crystal	symmetry	system	functional	remark	result	experimental value
C15 ThMg₂	-	-	PBEsol + SOC	-	temperature coefficient of resistance (TCR) at 300 K 0.34 % per K; specific electrical resistance at 77 K 12 μΩ·cm; electrical resistivity ρ at 300 K of a 8 nm wire oriented along the most favourable of the three axes 76 μΩ·cm; current-weighted electron mean free path at 300 K 3.5 nm; Drude scattering time τ at 300 K 8.4 fs; Wiedemann–Franz electronic thermal conductivity at 300 K 13 W/(m K)	-
monolayer GeS on ZrSiTe	-	-	r2SCAN+rVV10	-	Wad (unrelaxed) 0.301 J m⁻²; interlayer distance 3.356 Å; WF of the contact 4.909 eV; vacuum level (VL) shift due to the added sheet -0.002 eV	-
LiZrPtGa	F-43m	-	PET-MAD-S 1.6 (machine-learned potential)	-	lowest optical-branch frequency at the BZ center (negative for an imaginary mode) 142.0 1/cm	-
Na₃Fe₂Cl₈	C2/m, No. 12	-	DFT (r2SCAN)	-	Curie–Weiss temperature 4.8 K	-
Y3InO6	R-3	In vacancy, site 3b at 0 0 0.5	r2SCAN with HSE06 band edges	-	number of unpaired electrons in the -2 charge state 1; number of unpaired electrons in the -3 charge state 0.00	-
ScB₃N₄	P-4m2, No. 115	-	BLYP	doubtful: it includes the strain energy of another functional's geometry	formation energy per atom -1.03 eV atom⁻¹	-
Ca2RhPdSn4	Amm2	neutral Sn-on-Pd antisite, 32-atom cell	hybrid DFT (HSE06)	-	density of states N(E) averaged over approximately EF ± 0.4 eV 0.314 states/eV per atom	-
O₆₃.₆₄La₁₈.₁₈Hf₁₈.₁₈ glass	-	V_O, mean value for the sites sampled	hybrid DFT (HSE06)	this method missed its lab check; a learned potential made the glass	0 → +1 charge transition level above the valence band top, atoms fixed in the relaxed structure of charge state 0 3.18 eV; vertical (Franck–Condon) 0 → +1 transition level below the CBM 2.15 eV; -1 → 0 charge transition level above the valence band top, atoms fixed in the relaxed structure of charge state -1 3.72 eV; vertical (Franck–Condon) -1 → 0 transition level below the CBM 1.60 eV; -2 → -1 charge transition level above the valence band top, atoms fixed in the relaxed structure of charge state -2 4.23 eV; vertical (Franck–Condon) -2 → -1 transition level below the CBM 1.13 eV	-
coesite (SiO2)	C2/c	holes	r2SCAN + SOC	-	thermopower S with 1e+18 carriers/cm³ at 900 K 829 uV/K; thermopower S with 1e+19 carriers/cm³ at 900 K 631 uV/K; thermopower S with 1e+20 carriers/cm³ at 900 K 433 uV/K; thermopower S with 1e+21 carriers/cm³ at 900 K 239 uV/K	-
Ca₃Au₄(4-3-11) surface	R-3, No. 148	-	r2SCAN+rVV10	-	surface formation energy 0.91 J m⁻²	-
Li₈ReO₆	R-3, No. 148	-	DFT (r2SCAN)	-	formation energy per atom -1.95 eV atom⁻¹	-
KAcTiO₄	P4/nmm, No. 129	-	DFT (r2SCAN)	-	hull distance 0.0 meV per atom; atomization energy per atom 6.16 eV atom⁻¹; volumetric mass density 6.07 g/cm³; DFT+SOC formation energy -3.243 eV atom⁻¹	-
Cd(BF₄)Br	C2/m, No. 12	-	r2SCAN+rVV10	-	mh at 3° to [001] 2.1 mₑ; effective hole mass parallel to b 19 mₑ; hole eff. mass (3° from bc-plane normal) 29 mₑ	-
zircon-type TbVO₄	-	-	DFT (r2SCAN)	-	volume per atom 13.4 Å³/atom	volume 13.44 Å³/atom (diffraction)
Al2TiBr8	Pnnm	-	r2SCAN+U+rVV10	-	second-order elastic constant C44 6.5 GPa; second-order elastic constant C55 5.5 GPa; second-order elastic constant C66 9.0 GPa	-
In2GaP2As	Cm	-	DFT (r2SCAN)	-	cell length a 13.65 Å; unit cell dimension b 4.100 Å; unit-cell parameter c 5.837 Å; volumetric mass density 4.900 g/cm³; mean NN distance 2.450 Å; β angle of the conventional unit cell 115.2 °	-